First-principles data

Calculations on Ba2GdSbO6 [R-3, No. 148] with r²SCAN yield a Curie Weiss temperature of -1.4 K.
With PBEsol+DMFT, we obtain for CrP2Se6 [R3, No. 146] a largest lasting moment of a d shell in the paramagnet of 2.933 μB and a largest instantaneous moment of a d shell of 3.243 μB.
Calculations on Ca4Mg4Fe3H22 [P-43m] with r²SCAN (remark: signs depend on the cell's orientation) yield an electrons' part of the Pockels coefficient (r41) of 0.79 pm/V.
Calculations on Na2PaU2Se6 [C2/m] with r2SCAN+rVV10 yield a formation energy of -1.56 eV/atom.
Calculations on Mn3NiAl4 [P4/mmm, No. 123] with r²SCAN yield a states at the Fermi level of 0.40 per eV per atom.
Calculations on LuYAl6 [P4/mmm, No. 123] (spin-orbit: if heavy) with Ziman's formula (on r2SCAN's electron-phonon coupling, with PBEsol's spin-orbit correction) yield a rise of the phonon-limited resistivity with temperature at 300 K in r2SCAN, with any correction for spin-orbit coupling of 0.388 % per K.
With r²SCAN, we obtain for ordered NbNiSi0.5Ge0.5 [Imma, No. 74] a density of 8.062 g/cm³, a mean distance to the nearest neighbour of 2.428 Å, a lattice constant a of 5.069 Å, a lattice constant b of 5.078 Å, a lattice constant c of 12.93 Å and a mean distance from Si to its 4 nearest neighbours of 2.303 Å.
Calculations on Mg3SnSe4 [I-42m] with HISS yield a calculated band gap of 1.72 eV.
With HSE06, we obtain for Al [Pm-3n] a volume of 16.7 Å³/atom. In experiments on Al (Fm-3m), the volume is 16.60 Å³/atom (diffraction).
With Boltzmann equation in PET-MAD, on a structure that the potential relaxed and DFT didn't, we obtain for Cd4OSe3 [P-43m, No. 215] (temperature: 300) a share of the lattice thermal conductivity that is tunnelling between modes at 300 K by the Boltzmann equation in a learned potential of 6.18 %, a share of the heat-carrying phonons' scattering that is by four-phonon collisions at 300 K by the Boltzmann equation in a learned potential of 28.5 %, a free path beyond which half of the heat is carried at 300 K by the Boltzmann equation in a learned potential of 16.7 nm, a lattice thermal conductivity along a at 300 K by the Boltzmann equation in a learned potential of 1.99 W/(m K), a lattice thermal conductivity along b at 300 K by the Boltzmann equation in a learned potential of 1.99 W/(m K) and a lattice thermal conductivity along c at 300 K by the Boltzmann equation in a learned potential of 1.99 W/(m K).
Calculations on MgAl3Ge3 [R-3] with r²SCAN yield a reflectance (450 nm) of 52 %, a reflectance (550 nm) of 43 %, a reflectance (633 nm) of 36 % and a reflectance (650 nm) of 35 %.
With r2SCAN+rVV10, we obtain for InSbS [C2/m, No. 12] (absolute temperature 300 K) a median free path (heat carriers) of 39 nm, a median speed (heat carriers) of 1.5 km/s and a median lifetime (heat carriers) of 25 ps.
Calculations on Sc3Ru2Au [P4/mmm, No. 123] with r²SCAN (remark: metallic, and in good metals electrons carry most of the heat) yield a bulk over shear modulus of 2.25, a longitudinal sound speed of 5.08 km/s, a transverse sound speed of 2.68 km/s, a mean sound speed of 3.00 km/s, a Debye temperature of 345 K and a minimum lattice thermal conductivity of 0.87 W/(m K).
Calculations on Ca3CoIn3Sn2 [P-62m, No. 189] with r²SCAN yield a mean Bader charge (Ca) of 1.33 e, a mean Bader charge (Co) of -0.68 e, a mean Bader charge (In) of -0.22 e and a mean Bader charge (Sn) of -1.33 e.
Calculations on the Ge_P defect in CuP10 [P-1, No. 2] (2i, frac. coords. 0.5 0.63 0.25, growth conditions minimizing the defect's E_form) with r2SCAN+rVV10 with HSE06 band edges yield a formation energy with Fermi level at valence band top (charge -1) of 1.46 eV.
Calculations on In2SnSe [I-42d, No. 122] (absolute temperature 300 K) with r2SCAN+rVV10 yield a cubic forces at classical thermal displacements percent of harmonic of 21, a four phonon percent of heat carrying phonons scattering of 20 and a tunnelling percent of conductivity of 3.